HSE06 hybrid DFT gives Ra₂LuRuO₆ (#225) a calculated VBM–CBM gap of 2.21 eV.

HSE06 hybrid DFT predicts that lithium niobate-type zinc metagermanate has a calculated VBM–CBM gap of 3.68 eV.

TASK predicts that V₂Sn₃S₂Se₈ (#156) (on the lattice of Ta2Sn3S2Se8) has a calculated VBM–CBM gap of 0.00 eV.

RPBE gives layered LiCoO2 (R-3m) a calculated VBM–CBM gap of 1.03 eV.

DSH gives cubic boron arsenide (#216) a calculated VBM–CBM gap of 1.89 eV. When it is measured, the band gap is 1.81 eV (cubic).

r2SCAN meta-GGA gives PbPd(BO₃)₂ (#148) a calculated VBM–CBM gap of 1.71 eV.

r2SCAN meta-GGA predicts that orthorhombic tin monosulfide (#62) has a calculated VBM–CBM gap of 1.17 eV. Measurements on it find a band gap of 1.09 eV (orthorhombic (GeS-type, Pnma), single crystal, 300 K, optical absorption).

r2SCAN meta-GGA predicts that TaNi2Cu (Pmmn) has a calculated VBM–CBM gap of 0.00 eV.

HSE06 hybrid DFT gives alpha-zinc silicate a calculated VBM–CBM gap of 4.78 eV. In the lab, Zn2SiO4 (R-3) shows a band gap of 5.4 eV (willemite).

HSE06 hybrid DFT predicts that LaMnSbO₆ (#149) has a calculated VBM–CBM gap of 4.27 eV.

HSE06 hybrid DFT predicts that Gd5As2O10Cl (C2/m) has a calculated VBM–CBM gap of 4.48 eV.

HSE06 hybrid DFT predicts that Ni2RuZnC (P4/mmm) has a calculated VBM–CBM gap of 0.00 eV.